ordered Mg0.6Zn0.4O (Immm, orthorhombic) by PET-OMAD-S (machine-learned potential) → cell volume per atom 10 A^3/atom
bismuth niobate (P2/c, monoclinic) by optPBE-vdW → cell volume per atom 14 A^3/atom; vs measured: BiNbO4 (P-1): volume 13.55 Å³/atom (diffraction)
AlCaCsF6 (Imma, orthorhombic) by DFT (r2SCAN) → cell volume per atom 16 A^3/atom
Sr4O3F2 (C2/m) by PET-OMAD-S (machine-learned potential) → cell volume per atom 19 A^3/atom
Nb2RuO5 (Cm, monoclinic) by DFT (r2SCAN) → cell volume per atom 14 A^3/atom
MgCa2GeS4 (P3m1, trigonal) by DFT (r2SCAN) → cell volume per atom 21 A^3/atom
Zn4AuNi5 (P4/mmm, tetragonal) by DFT (r2SCAN) → cell volume per atom 12 A^3/atom
Cs3LiSr6Si16 (I-42d) by DFT (r2SCAN) → cell volume per atom 30 A^3/atom
GaTeSe (63.6% Se) (P63/mmc, hexagonal), random solid solution by r²SCAN+rVV10 → cell volume per atom 27 A^3/atom
RbGeH (P21/m, monoclinic) by DFT (r2SCAN) → cell volume per atom 25 A^3/atom
Ni5Fe3 (R-3m, rhombohedral), pressure: 7.5 GPa by DFT-PBEsol → cell volume per atom 10 A^3/atom
Ga5In3NAs7 (P1, triclinic) by PET-OMat-S (machine-learned potential) → cell volume per atom 22 A^3/atom